crystal & space group & expt. & theory & result \\
\hline
Ti3Mg2 & R-3m, no. 166 & - & GGA-PBEsol & elastic stiffness c44 26.82 GPa; maximum site-projected spin moment 0.769 μ_B \\
KAlSnPbO6 & R3 & - & MACE-MPA-0 (machine-learned potential) & elastic stiffness c44 50.40 GPa; ν_VRH 0.285; speed of sound (longitudinal, polycrystalline) 5.564 km/s; S-wave velocity of the polycrystalline material 3.053 km/s; Debye temperature ΘD from the average sound velocity 428.1 K \\
Fe3Si & Fm-3m & C44 = 135 GPa (single crystal, 293 K, ultrasonic), ordered moment = 2.4 μB (for Fe), Debye temperature = 477 K & GGA-PBEsol & elastic stiffness c44 163.7 GPa; maximum site-projected spin moment 2.485 μ_B; ν_VRH 0.289; speed of sound (longitudinal, polycrystalline) 6.989 km/s; S-wave velocity of the polycrystalline material 3.810 km/s; Debye temperature ΘD from the average sound velocity 576.6 K \\
RaAgSF & P4/nmm & - & PET-MAD-S 1.6 (machine-learned potential) & elastic stiffness c44 20.95 GPa; ν_VRH 0.337; speed of sound (longitudinal, polycrystalline) 3.255 km/s; S-wave velocity of the polycrystalline material 1.613 km/s; Debye temperature ΘD from the average sound velocity 189.3 K \\